Values from experiment

compound & method & unit cell volume [Å³] \\
\hline
Cu2ZnSnSe4 (tetragonal, I-4, Z = 2, single crystal, grown by chemical transport) & experiment & 368.1 \\
NiSe (NiAs type, P63/mmc, 4 atoms per cell) & experiment & 62.04 \\
Sn2S3 (Pnma, Z = 4, diffraction) & experiment & 466.9 \\
AsH9C2SN4O4 (P-1, Z = 2, 295 K, diffraction) & experiment & 451.4 \\
RbNa3SnO4 (I41/a, Z = 16, diffraction) & experiment & 2474 \\
BeH8N2F4 (Pna21, Z = 8, 20 K, diffraction) & experiment & 914.2 \\
LaSb (Fm-3m, 8 atoms per cell) & experiment & 274.7 \\
KNbO3 (E2_1 (perovskite type), Pm-3m, 5 atoms per cell, listed as cubic, diffraction) & experiment & 64.96 \\
Pb (Fm-3m, 4 atoms per cell, polycrystal, 298 K, X-ray powder diffraction) & experiment & 121.3 \\
ZrCoH3 (Cmcm, Z = 4, powder, 298 K, diffraction) & experiment & 160.3 \\
RbDyO2 (α-NaFeO2 type, R-3m, hexagonal axes, Z = 3) & experiment & 203.5 \\
BaNa2V2CoO8 (P-3m1, Z = 1, 293 K, diffraction) & experiment & 188.6 \\
Al9Mn3Si (β (hP26), P63/mmc, 26 atoms per cell) & experiment & 378.6 \\
Lu2O3 (cubic, Ia-3, 80 atoms per cell) & experiment & 1115 \\
CuH3C3S3N3Cl (Pa-3, 112 atoms per cell, 120 K, diffraction) & experiment & 1602 \\
BaZrS3 (Pnma, Z = 4, powder XRD) & experiment & 494.1 \\
CoSe (B8_1, P63/mmc, Z = 2) & experiment & 59.92 \\
Cd (hcp, P63/mmc, 2 atoms per cell, 300 K) & experiment & 43 \\
MgCl2 (chloromagnesite, R-3m, hexagonal axes, 9 atoms per cell, 298 K, X-ray diffraction) & experiment & 203.3 \\
CoH8C6O4 (P2/c, Z = 4, 295 K, diffraction) & experiment & 719.6 \\
SiO2 (C2/c, Z = 8, diffraction) & experiment & 413.3 \\
LaAgSb2 (tetragonal ZrCuSi2-type, P4/nmm, Z = 2, powder XRD) & experiment & 209.2 \\
PbVO3Cl (Pnma, 24 atoms per cell, single crystal, 298 K, single-crystal X-ray diffraction) & experiment & 382.3 \\
Tl2Ba2Ca2Cu3O10 (I4/mmm, 38 atoms per cell, O10+delta) & experiment & 531.8 \\